We ran r2SCAN+D3(BJ) on C₄H₉PO₄Se (Pc) and found that its cell volume per atom is 11.0 Å³ per atom.
We ran PBEsol+D3(BJ) on AlBiO₃ (P4mm) (pressure: 10 GPa) and found that its cell volume per atom is 10.1 Å³ per atom.
We ran DFT-HSE06 on Cd₄Se₃Te (R-3m) and found that its cell volume per atom is 24.2 Å³ per atom.
We ran HISS on Sc2NiGa3 (P3m1) and found that its cell volume per atom is 17.0 Å³ per atom.
As measured, CsOsNO3 (Pnma) has a volume of 20.53 Å³/atom (diffraction). When CsOsNO3 (Pnma) is calculated with MACE-MPA-0 (machine-learned potential) (remark: doubtful: it relaxed to a cell whose proportions differ from the given one's by over 8%), the cell volume per atom is 21.9 Å³ per atom.
When C₁₂H₁₉N₃O₅ (C2) is calculated with r2SCAN+rVV10, the cell volume per atom is 8.4 Å³ per atom.
When AlN₂Sc (P4/mmm) (biaxial ε_∥ = -0.8%, (001) plane) is calculated with DFT-r2SCAN, the cell volume per atom is 9.9 Å³ per atom.
We ran DFT-r2SCAN on Fe₆Ni₇Pt (P4/mmm) (pressure: 6 GPa) and found that its cell volume per atom is 11.2 Å³ per atom.
When Co₁₂PtRh₃ (Im-3m) is calculated with DFT-r2SCAN, the cell volume per atom is 12.0 Å³ per atom.
When Cl₆K₂Np (C2/m) is calculated with r2SCAN+U, the cell volume per atom is 31.4 Å³ per atom.
When CaIrLa₂ (R-3m) is calculated with PET-OMat-S (machine-learned potential), the cell volume per atom is 37.6 Å³ per atom.
When Mo₃S₁₂Sr₂W (C2) is calculated with PET-OMAD-S (machine-learned potential), the cell volume per atom is 22.9 Å³ per atom.